{"compound": "Zr7TaO16", "space_group": "P1, No. 1", "method": "r²SCAN", "B_0 [GPa]": 220}
{"compound": "Hf2Ta2C3", "space_group": "R-3m, No. 166", "method": "LDA", "B_0 [GPa]": 269}
{"compound": "ZrNi2Ge2", "space_group": "I4/mmm, No. 139", "method": "r²SCAN", "B_0 [GPa]": 162}
{"compound": "SrFeIrO5", "space_group": "P-1, No. 2", "method": "r²SCAN+U", "B_0 [GPa]": 92}
{"compound": "Sr3Bi2O", "space_group": "Cmcm, No. 63", "method": "r²SCAN", "B_0 [GPa]": 37}
{"compound": "Co5Ni2Pt5", "space_group": "P4/mmm, No. 123", "method": "r²SCAN", "B_0 [GPa]": 197}
{"compound": "CaAs2P", "space_group": "P-1, No. 2", "method": "r²SCAN", "B_0 [GPa]": 48}
{"compound": "C10H14B2Cl4MnN2O4", "space_group": "P-1", "method": "r²SCAN+rVV10", "B_0 [GPa]": 23}
{"compound": "zircon-type NbBO4", "method": "r²SCAN", "B_0 [GPa]": 279}
{"compound": "TaNb2Re3", "space_group": "Cmmm, No. 65", "method": "r²SCAN", "B_0 [GPa]": 285}
{"compound": "Nb3Cu", "space_group": "P4/nmm, No. 129", "method": "r²SCAN", "B_0 [GPa]": 173}
{"compound": "Sn3Te2Se", "space_group": "C2/c, No. 15", "method": "r²SCAN+rVV10", "B_0 [GPa]": 48}
{"compound": "half-Heusler MgNiSb", "space_group": "F-43m", "method": "PBEsol", "B_0 [GPa]": 93}
{"compound": "ZnSnF6", "space_group": "Fm-3m", "method": "LDA", "B_0 [GPa]": 107}
{"compound": "BaMn2V2O8", "space_group": "I41/acd, No. 142", "method": "r²SCAN+U", "B_0 [GPa]": 85}
{"compound": "Hf2NbGa2", "space_group": "P4/mbm, No. 127", "method": "r²SCAN", "B_0 [GPa]": 136}
{"compound": "Heusler Fe2MnSi", "method": "r²SCAN", "B_0 [GPa]": 223}
{"compound": "GeSn2Se2Te", "space_group": "P3m1", "method": "PET-OMAD-S (machine-learned potential)", "B_0 [GPa]": 41}
{"compound": "As2SO", "space_group": "P-1, No. 2", "method": "LDA", "B_0 [GPa]": 37}
{"compound": "Cd2PtO4", "space_group": "Cmmm, No. 65", "system": "on the lattice of Ca2PtO4", "method": "MACE-MPA-0 (machine-learned potential)", "B_0 [GPa]": 102}
{"compound": "TiNb2CN2", "space_group": "P-3m1, No. 164", "method": "PET-OMAD-S (machine-learned potential)", "B_0 [GPa]": 277}
{"compound": "V3CoN", "space_group": "Cmcm, No. 63", "method": "r²SCAN", "B_0 [GPa]": 239}
{"compound": "corundum-type V2O3", "space_group": "R-3c", "experimental value": "bulk modulus = 197 GPa (powder, synchrotron X-ray diffraction in helium to 18.9 GPa)", "method": "revPBE", "B_0 [GPa]": 195}
{"compound": "ScPdBe2", "space_group": "Fm-3m, No. 225", "method": "r²SCAN", "B_0 [GPa]": 130}
{"compound": "NiAl3O6", "space_group": "R3, No. 146", "method": "r²SCAN+U", "B_0 [GPa]": 246}
{"compound": "HfAgSn", "space_group": "P63mc, No. 186", "method": "MACE-MPA-0 (machine-learned potential)", "B_0 [GPa]": 97}
{"compound": "In2Ir2O7", "space_group": "Fd-3m, No. 227", "method": "r²SCAN", "B_0 [GPa]": 217}
{"compound": "Ba6IrO2", "space_group": "C2/c, No. 15", "method": "r²SCAN+rVV10", "B_0 [GPa]": 10}
{"compound": "Gd2Pd2In", "space_group": "P4/mbm, No. 127", "method": "r²SCAN", "B_0 [GPa]": 89}
{"compound": "AlTa3(PO4)6", "space_group": "R3", "method": "r²SCAN", "B_0 [GPa]": 92}
{"compound": "TiV4Si3", "space_group": "I4/mcm, No. 140", "method": "r²SCAN", "B_0 [GPa]": 139}
{"compound": "BaMg6Ga2", "space_group": "P4/mmm, No. 123", "method": "r²SCAN", "B_0 [GPa]": 40}